Computed values

Crystal	Symmetry	System	Functional	Remark	Result	lab value
amorphous (Bi<sub>2</sub>O<sub>3</sub>)<sub>0.64</sub>(Ga<sub>2</sub>O<sub>3</sub>)<sub>0.36</sub>	-	-	r2SCAN+rVV10	a learned potential made the glass	mass per unit volume 7.425 g cm⁻³; modulus of elasticity 52.1 GPa; mean coordination of the cations 4.74; mean nearest-neighbour bond distance 2.144 Å; ΔE<sub>f</sub> -1.54 eV per atom	-
PbBr<sub>2</sub>	P4<sub>2</sub>/mnm, no. 136	-	optPBE-vdW	-	calculated lowest direct bandgap 2.770 eV	PbBr2 (Pnma): band gap = 4.1 eV (8 K, two-photon excitation spectroscopy)
CeGdH2Br4	P-6m2	-	r2SCAN+rVV10	-	Ce 5d orbital occupancy per atom 1.8; Ce 4f orbital occupancy per atom 1.2; cerium 4f band centre (filled states only, valence band top at zero) -0.39 eV; Gd 5d orbital occupancy per atom 1.8; Gd 4f orbital occupancy per atom 7.1; gadolinium 4f band centre (filled states only, valence band top at zero) -5.73 eV	-
Ba<sub>7</sub>Ag(BO<sub>3</sub>)<sub>6</sub>	P-1, no. 2	-	r²SCAN	-	shear modulus of elasticity 25.6 GPa; modulus of elasticity 67.5 GPa; Poisson coefficient 0.32; crystal density 4.92 g cm⁻³; bulk modulus under hydrostatic loading 59.3 GPa; universal anisotropy index A^U 0.54	-
AuTa<sub>2</sub>S<sub>4</sub>	Imm2, no. 44	-	r²SCAN	-	bulk modulus 74 GPa	-
Ta4FePt	P4/mcc	-	r²SCAN	-	DOS(E<sub>F</sub>) 0.82 per eV per atom	-
alpha-KYbW<sub>2</sub>O<sub>8</sub>	-	-	r²SCAN	-	volume 13 Å3/atom	-
α-FeC<sub>2</sub>O<sub>4</sub>·2H<sub>2</sub>O	-	-	r2SCAN+U+rVV10	-	C<sub>46</sub> -1.4 GPa	-
Cs<sub>4</sub>InCl<sub>5</sub>	I4, no. 79	-	r2SCAN+rVV10 shifted to the HSE06 gap	-	direct absorption onset at α = 1 μm⁻¹ 4.43 eV; calculated optical absorption onset relative to E<sub>g</sub> 0.04 eV; direct absorption onset at α = 10 μm⁻¹ 4.43 eV; direct absorption coefficient at 589 nm 0.00 per μm; theoretical maximum power conversion efficiency of a 0.5 μm thick solar cell from direct absorption 0.0 %	-
CuMg2GaW4O16	P2/c	(010) surface, slab: large	the study of adsorption in HSE06+D4 (starting from r2SCAN's structures)	-	energy of adsorption of CO from the D4-corrected HSE06 hybrid functional -1.06 eV	-
TlLa<sub>2</sub>VMo<sub>2</sub>O<sub>12</sub>	P-1, no. 2	-	G0W0 with spin-orbit coupling	-	calculated band gap E<sub>g</sub> 4.5 eV	-
arsenopyrite-type FeAsTe	-	-	r²SCAN	-	high-frequency dielectric constant 21.4; ionic contribution to the dielectric constant 9.33; optical index n 4.62; Δn 0.340; reflectivity below the band gap 0.415; electronic polarizability 11.2 Å³ per formula unit	-